cubic perovskite SrGeO3 by r2SCAN → formation energy per atom -2.4 eV atom⁻¹
Al2Cu4TiHf (space group P-6m2) by PET-OMat-S (machine-learned potential) → formation energy per atom -0.3 eV atom⁻¹
Mn2FeCoHfZrSi4 (space group P2) by AM05 (remark: doubtful: it includes the strain energy of another functional's geometry) → formation energy per atom -0.7 eV atom⁻¹
ordered Zr0.5Ti0.5C (space group R-3m) by r2SCAN → formation energy per atom -0.9 eV atom⁻¹
Sr2FeZrO6 (space group P4/mmm) by r²SCAN+U → formation energy per atom -2.9 eV atom⁻¹
Cd5ZnS4Te2 (space group P1) by PET-MAD-S 1.6 (machine-learned potential) → formation energy per atom -0.7 eV atom⁻¹
AgTi (space group Pmma) by MACE-MPA-0 (machine-learned potential) → formation energy per atom 0.1 eV atom⁻¹; vs measured: AgTi (P4/nmm): formation enthalpy = -3.199 kJ/mol (powder, direct synthesis calorimetry)
WCs2S4 (space group P21/m) by r²SCAN+rVV10 → formation energy per atom -1.2 eV atom⁻¹
In5ZnY (space group P4/mmm) by HSE06 → formation energy per atom -0.2 eV atom⁻¹
PdAl2Te4 (space group I4/m) by HSE06+D3 → formation energy per atom -0.5 eV atom⁻¹
CaNiCoO9P2 (space group Pm) by r²SCAN+U → formation energy per atom -2.2 eV atom⁻¹
AlCr3Ta2 (space group R-3m) by r2SCAN → formation energy per atom -0.1 eV atom⁻¹